## trigonal CsF<sub>6</sub>KMo in P-31c
r2SCAN+U results
average Bader volume of Cs: 38.1 Å³
average Bader volume of K: 20.1 Å³
average Bader volume of Mo: 10.5 Å³
average Bader volume of F: 17.5 Å³

## monoclinic O<sub>22</sub>V<sub>9</sub> in P2<sub>1</sub>
r2SCAN+U results
3d-projected electron count per V site in the occupied bands: 2.9
occupied V 3d band center relative to the valence band maximum: -4.64 eV
2p-projected electron count per O site in the occupied bands: 4.7
occupied O 2p band center relative to the valence band maximum: -3.82 eV

## triclinic NiO<sub>2</sub>Se in P1, at a temperature of 300 K
r2SCAN+U results
cubic anharmonic force as a percentage of the harmonic force at classical thermal displacements: 18
four-phonon percentage of the total scattering rate of heat-carrying phonons: 11
100 × κ<sub>C</sub>/(κ<sub>P</sub> + κ<sub>C</sub>): 4

## amorphous silicon oxynitride (SiO<sub>1.042</sub>N<sub>0.639</sub>)
r2SCAN+rVV10 results
remark: a learned potential made the glass; the cells have voids
density ρ: 2.68 g cm⁻³

## triclinic As<sub>4</sub>O<sub>7</sub> in P-1
DFT (r2SCAN) results
remark: without LO-TO splitting
top zone-centre optical mode: 847 cm^-1

## (100)-oriented tetragonal GeLi<sub>2</sub>SrTe<sub>4</sub> surface in I-42m
band alignment (HSE06, as a correction to r2SCAN+rVV10) results
remark: about 1.1 eV less on a face of like energy
HSE06 driving force for water oxidation at pH 7: 0.47 eV

## monoclinic Ba<sub>3</sub>S<sub>7</sub>Sb<sub>2</sub> in C2/c, at a temperature of 600 K
r2SCAN+rVV10 results
median phonon mean free path for heat conduction: 19 nm
median speed of heat-carrying phonons: 1.9 km/s
median heat-carrier lifetime: 7.5 ps

## orthorhombic chromium disilicide in Fddd
DFT (r2SCAN) results
remark: without LO-TO splitting
top zone-centre optical mode: 512 cm^-1
observed: CrSi2 (P6222): highest zone-centre phonon = 456 cm⁻¹ (the highest Raman-active mode, at 295 K, by Raman spectroscopy, on a single crystal)

## Ba3SrO4 in Cmmm
rSCAN results
remark: doubtful: it includes the strain energy of another functional's geometry
formation enthalpy: -2.83 eV per atom

## Ir4Si5 in P21/m
HSE06 + SOC results
lowest principal conductivity over scattering time at 300 K without doping: 82 ×10¹⁸ per Ω m s
lowest principal conductivity over scattering time at 600 K without doping: 82 ×10¹⁸ per Ω m s
lowest principal conductivity over scattering time at 900 K without doping: 81 ×10¹⁸ per Ω m s

## tetragonal Cr<sub>3</sub>O<sub>8</sub>Sr<sub>2</sub>Y in P4/mmm
r2SCAN+U results
G: 81.3 GPa
elastic modulus: 207 GPa
lateral contraction ratio ν: 0.27
density ρ: 5.37 g cm⁻³
inverse volume compressibility: 148 GPa
elastic anisotropy (universal index): 0.69

## amorphous Fe60Co20B14Zr6
DFT (r2SCAN) results
remark: a learned potential made the glass
harmonic c<sub>V</sub> at 500 K: 0.455 J/g·K
harmonic c<sub>V</sub> at 600 K: 0.462 J/g·K

## Cs3ReF8 in P63mc
r2SCAN shifted to the HSE06 gap results
ordinary-ray index of refraction at a wavelength of 589 nm: 1.56
index of refraction along c at a wavelength of 589 nm: 1.57

## La<sub>5</sub>Si<sub>3</sub> contact to Si(001), with Zn segregated at the interface
r2SCAN with HSE06 band edges results
remark: this method failed its lab check
electron injection barrier: 0.26 eV
hole injection barrier: 0.86 eV

## orthorhombic Fe<sub>4</sub>PtRh<sub>3</sub> in Pmma
DFT (r2SCAN) results
magnetic moment on the platinum atom: 0.48 Bohr magnetons

## Mo2CoB2 in Immm, (001) surface, ending in half a plane of Mo over Mo and, on the other side, ending in half a plane of Mo over CoB2
DFT (r2SCAN) results
average surface energy: 3.91 J m-2
mean direction-averaged surface stress (tensile positive): 2.5 N/m

## tetragonal FNaNb<sub>2</sub>O<sub>6</sub>Sr in I-4m2
DFT (r2SCAN) results
ΔE(VB1–VB2): 0.04 eV

## tetragonal Br<sub>5</sub>RbSn<sub>2</sub> in I4/mcm, electron carriers
r2SCAN + SOC results
maximum S²σ/τ at 300 K: 7.3 ×10¹⁰ W/(m K² s)
maximum S²σ/τ at 600 K: 16 ×10¹⁰ W/(m K² s)
maximum S²σ/τ at 900 K: 29 ×10¹⁰ W/(m K² s)

## Pr3RuI3 in P21/m
r2SCAN+rVV10 results
atomic volume: 35.2 Å^3/atom

## X2-Lu2SiO5 in C2/c, (001) surface, ending in Lu over O and O
DFT (r2SCAN) results
perpendicular relaxation of the outermost lutetium atoms away from the slab's central plane: -0.47 angstrom

## rhombohedral Ni<sub>4</sub>O<sub>8</sub>Ra in R-3m
r2SCAN+U shifted to the HSE06 gap results
long-wavelength index of refraction: 2.40
ion-clamped dielectric constant: 5.74
real refractive index (589 nm): 2.71
Δn (long-wavelength limit): 0.425
refractive-index anisotropy at 589 nm: 0.637
photon energy hν at the 1 per micron onset of direct absorption: 1.87 eV

## rhombohedral MgO<sub>6</sub>PtSr<sub>3</sub> in R-3c
GW (G0W0@r2SCAN) results
calculated E<sub>g</sub>: 5.09 eV

## triclinic Ag<sub>2</sub>Sc<sub>13</sub> in P-1
DFT (r2SCAN) results
mean net atomic charge of Sc from Bader analysis: 0.47 e
mean net atomic charge of Ag from Bader analysis: -2.54 e

## orthorhombic GeRuY<sub>2</sub> in Amm2
DFT (r2SCAN) results
closest Ru–Ge contact distance: 2.53 angstrom
closest Y–Ru contact distance: 2.91 angstrom